Reported measurements

Cr2As (Cu2Sb type, P4/nmm, Z = 2) | measured | unit cell volume 82.17 Å³, or 13.69 Å³ per atom
H2CCl (Pnma, Z = 8, 100 K, diffraction) | measured | unit cell volume 423.6 Å³, or 13.24 Å³ per atom
BeH2O2 (P212121, Z = 4, diffraction) | measured | unit cell volume 147.5 Å³, or 7.38 Å³ per atom
CuCl (P63mc, 4 atoms per cell, high-temperature form, above 412 C) | measured | unit cell volume 85 Å³, or 21.25 Å³ per atom
TiZnO3 (R-3, hexagonal axes, 30 atoms per cell, single crystal, single-crystal X-ray diffraction) | measured | unit cell volume 310.9 Å³, or 10.36 Å³ per atom
SrAg5 (CaCu5 type, P6/mmm, Z = 1) | measured | unit cell volume 128.8 Å³, or 21.47 Å³ per atom
Mn3Cu2O8 (C2/m, 26 atoms per cell, diffraction) | measured | unit cell volume 261.1 Å³, or 10.04 Å³ per atom
As2Se3 (P21/c, 20 atoms per cell, diffraction) | measured | unit cell volume 518.6 Å³, or 25.93 Å³ per atom
LaNiO3 (R-3c, hexagonal axes, Z = 6, diffraction) | measured | unit cell volume 337.4 Å³, or 11.25 Å³ per atom
ZrOs2 (MgZn2 type (C14), P63/mmc, 12 atoms per cell) | measured | unit cell volume 198.8 Å³, or 16.57 Å³ per atom
TmMgPb (I4/mmm, 12 atoms per cell, 295 K, powder X-ray diffraction) | measured | unit cell volume 302.4 Å³, or 25.20 Å³ per atom
Dy (hcp, P63/mmc, 2 atoms per cell, X-ray diffraction) | measured | unit cell volume 62.62 Å³, or 31.31 Å³ per atom
Ag2Hg7P8Br6 (C2/m, 46 atoms per cell, 173 K, diffraction) | measured | unit cell volume 1118 Å³, or 24.31 Å³ per atom
MoPb2O5 (C2/m, 32 atoms per cell, 293 K, diffraction) | measured | unit cell volume 549.9 Å³, or 17.19 Å³ per atom
CaO (Fm-3m, Z = 4, powder X-ray diffraction) | measured | unit cell volume 111.8 Å³, or 13.97 Å³ per atom
HoCuAl (ZrNiAl type, P-62m, 9 atoms per cell) | measured | unit cell volume 170.2 Å³, or 18.91 Å³ per atom